First-principles data

GaInZn₃O₆ (No. 160) by r²SCAN => gap slope with pressure 17.0 meV/GPa, calculated gap slope with log volume -2.85 eV, calculated least direct gap slope with log volume -2.85 eV, hydrostatic bulk modulus 168 GPa
CuLa₂SbS₆ (No. 14) by r²SCAN => shear modulus 22.0 GPa, Young's modulus 59.9 GPa, Poisson ratio 0.36, density 4.92 g/cm³, hydrostatic bulk modulus 69.8 GPa, universal anisotropy index 1.2
Al₂Pd₂Mg (No. 127) by r²SCAN => absorption of a small sphere in water (400 to 700 nm) 15 μm²/μm³, absorption of a small sphere in water (700 to 1350 nm) 7.1 μm²/μm³
ZnAgAu₂Sc₂Mg₂ (No. 115) by PET-MAD-S 1.6 (machine-learned potential) => lowest optical phonon at the zone centre (negative if imaginary) 28.54 cm⁻¹
LaSr₂F₇ (No. 156) by r²SCAN => refractive indices for light polarised (across c) 1.563, refractive indices for light polarised (along c) 1.542
SnFe₃S₂ (No. 194) by r2SCAN+rVV10 => volume 18 Å³/atom
GaNiHf (No. 189) by r²SCAN => permittivity at 633 nm (ε1) 13, permittivity at 633 nm (ε2) 26
GaN, substitutional aluminum on the gallium site adjacent to the gallium self-interstitial by HSE (remark: Al_Ga–Ga_i(+3) has rearranged away from the named sites) => binding energy (positive if they attract) (Al_Ga(0) + Ga_i(+3) → Al_Ga–Ga_i(+3)) 0.54 eV
Cd₄K₂Cs₂AsP₃ (No. 8) by r²SCAN => calculated band gap 0.5 eV
rock-salt MgO(100)/cubic AgSbF₆(100) interface by r2SCAN+rVV10 => work of separation 0.685 J/m², shortest distance across 2.16 Å, interface dipole 0.143 eV
ZnB₂O₄ (No. 15) by r²SCAN => quadrupole coupling size (B) 0.507 MHz, highest NQR line (B) 0.276 MHz
AuAg₂Ba₂ (No. 38) by r²SCAN => bulk modulus 32 GPa
ordered Hg₀.₅Cd₀.₅S (No. 31), substitutional indium on the cadmium site by DD-RSH-CAM => transition level above valence band (+1/0) 1.60 eV, transition level below conduction band (+1/0) 0.00 eV
Ti₂HfC₂ (No. 166) by r²SCAN => calculated band gap 0.0 eV
sanmartinite (WZnO₄) by rev-vdW-DF2 => isotropic shear modulus 52.2 GPa, isotropic Young's modulus 140 GPa, isotropic Poisson's ratio 0.343, elastic constant C11 220 GPa, elastic constant C12 104 GPa, elastic constant C13 115 GPa
ilmenite-type PbCaO₃ (No. 148) by r²SCAN => shear modulus 48 GPa, Young's modulus 127 GPa
Mn₃Si (No. 225) by GGA-PBEsol (remark: doubtful) => volume 11 Å³/atom; vs lab value: volume 11.71 Å³/atom (diffraction)
SnMg₂Ag₃S₆ (No. 12) by r²SCAN => mean Bader basin volume (Ag) 17.8 Å³, mean Bader basin volume (Mg) 5.8 Å³, mean Bader basin volume (Sn) 14.5 Å³, mean Bader basin volume (S) 24.8 Å³
VTiSi₂ (No. 26) by r²SCAN => calculated band gap 0.0 eV
Zn2SeS (P-4m2), N on Se's site, in the growth that favours it most by r2SCAN with HSE06 band edges => formation energy with Fermi level in mid gap 1.55 eV
NpYRb₂Se₄ (No. 10) by r2SCAN+rVV10 => field gradient Vzz (Y) 1.47 ×10²¹ V/m², field gradient's asymmetry (Y) 0.01
UNaO₃Cl (No. 11) by r2SCAN+rVV10 => mean electron effective mass 9.80 m_e
V₂ScB₆ (No. 191) by r²SCAN => calculated band gap 0.0 eV
Mn₃V₆Ti₂Hf (No. 71), -3.6% (001) biaxial strain, out-of-plane dimension fixed by HSE => density of states within about 0.4 eV of the Fermi level 0.612 states/eV per atom, energy relative to the unstrained cell 54.45 meV/atom, mean in-plane stress, positive in tension -19.48 GPa
orpiment (As₂S₃) by r2SCAN+rVV10 => mean Bader basin volume (As) 19.4 Å³, mean Bader basin volume (S) 26.4 Å³
TlPbCuAs2S5 (P-1) by r2SCANh, of the electrons alone, at long wavelengths => birefringence 0.300, refractive index 2.735
Zn₂Nb₃Ti₂ (No. 12) by r²SCAN => mean Bader charge (Ti) 0.94 e, mean Bader charge (Nb) -0.14 e, mean Bader charge (Zn) -0.73 e
CaNb₂O₁₁P₂ (No. 15) by r²SCAN => bulk modulus 94 GPa
double perovskite RuLa₂NaO₆ by r²SCAN => density 6.20 g/cm³, energy above competing phases -39 meV/atom, cohesive energy 5.87 eV/atom
RbTbP4O12 (P21/c) by HSE (remark: 4f levels left out) => calculated least direct gap 7.57 eV
AlKSeTe (No. 24) by GGA-PBEsol (remark: without LO-TO splitting) => highest zone-center phonon frequency 370 cm-1
Ag6W3O8(TeO3)4 (C2/c), O vacancy, site 8f at 0.21 0.06 0.34 by HSE (remark: further charges may be stable) => transition level above valence band (+2/0) 1.67 eV, transition level below conduction band (+2/0) 2.21 eV